Ac<sub>2</sub>Pd<sub>2</sub>O<sub>7</sub> [Fd-3m] was studied in r2SCAN, where its net moment equals 0.00 μB/atom.

Sr<sub>2</sub>ZnTeS<sub>5</sub> [Cmc2<sub>1</sub>] was studied in r2SCAN, where its nearest neighbours (Zn–S) equals 2.27 Å, its nearest neighbours (Te–S) equals 2.48 Å and its nearest neighbours (Sr–S) equals 2.93 Å.

NiTi<sub>3</sub>Sn<sub>2</sub>(PO<sub>4</sub>)<sub>6</sub> [R3] was studied in r2SCAN+U, where its nearest neighbours (P–O) equals 1.50 Å, its nearest neighbours (Ti–O) equals 1.84 Å, its nearest neighbours (Ni–O) equals 1.99 Å and its nearest neighbours (Sn–O) equals 2.18 Å.

Ag<sub>2</sub>CoTi<sub>2</sub>S<sub>6</sub> [C2/m] was studied in r2SCAN, where its mean electron mass equals 1.50 m_e.

monolayer WS2 on Sb(01-12) was studied in r2SCAN+rVV10, where its unrelaxed work of separation equals 0.340 J/m², its spacing equals 3.40 Å, its work function of the contact equals 4.15 eV and its change of vacuum level on adding the sheet equals 0.156 eV.

Within r2SCAN, Sr2LuOsO6 [P21/c] is found to have an electrons per atom (filled shells, O 2p) of 5.1 and a band centre from the valence band top (filled shells, O 2p) of -3.59 eV.

Within r2SCAN+U, Na<sub>4</sub>CoO<sub>4</sub> [P-1] is found to have a largest spin moment within a sphere of 2.99 μB.

GaAl<sub>4</sub>Sb<sub>5</sub> [I-4] was studied in r2SCAN, where its lowest optical phonon at the zone centre (negative if imaginary) equals 79.44 cm⁻¹, its mean lattice thermal conductivity at 300 K equals 40.06 W/(m K), its lattice thermal conductivity across the c axis at 300 K equals 39.86 W/(m K), its lattice thermal conductivity along the c axis at 300 K equals 40.46 W/(m K) and its mean lattice thermal conductivity at 300 K with a single isotope of each element equals 40.98 W/(m K).

Zn<sub>2</sub>(SO<sub>3</sub>)(SO<sub>4</sub>) [P-1] (T = 300 K) was studied in r2SCAN, where its lattice thermal conductivity equals 1.7 W/(m K), its isotopically pure lattice thermal conductivity equals 1.7 W/(m K), its lattice thermal conductivity in 100 nm grains equals 1.4 W/(m K), its lattice thermal diffusivity equals 0.73 mm²/s, its isochoric heat capacity equals 2.30 MJ/(m³ K) and its heat capacity weighted anharmonic linewidth percent of frequency equals 4.7.

Within r2SCAN, ZrZnAl<sub>2</sub> [P4/mmm] is found to have an absorption of a small sphere in water (400 to 700 nm) of 12 μm²/μm³ and an absorption of a small sphere in water (700 to 1350 nm) of 7.5 μm²/μm³.

Experiment gives BaAg2SiSe4 (I-42m) a band gap of 1.83 eV (tetragonal). BaAg<sub>2</sub>SiSe<sub>4</sub> [I-42m] was studied in HSE06, where its calculated band gap equals 1.20 eV.

Within r2SCAN, Nd<sub>2</sub>Ni<sub>2</sub>In [P4/mbm] is found to have a bulk modulus of 77 GPa.

Experiment gives LaNbO4 (C2/c) a static permittivity of 19.3 (powder, microwave dielectric measurement). Within HSEsol, fergusonite LaNbO4 [C2/c] is found to have a static permittivity of 21.6.

Within DD-RSH-CAM, a fluorine substitutional on oxygen in SrC<sub>2</sub>O<sub>2</sub>N<sub>2</sub> (strontium cyanate) [R3c] (18b site (0.17, 0.42, 0.54)) (remark: further charges may be stable) is found to have a transition level above valence band (+1/-1) of 4.33 eV and a transition level below conduction band (+1/-1) of 2.95 eV.

PtAlSn [F-43m] was studied in PET-OMAD-S (machine-learned potential), where its volume equals 19.4 Å³/atom.

In experiments on SnO2 (phase not stated), the band gap is 3.5 eV (before swift heavy ion irradiation). Within HSE12s, fluorite-type tin(IV) oxide is found to have a calculated band gap of 2.10 eV.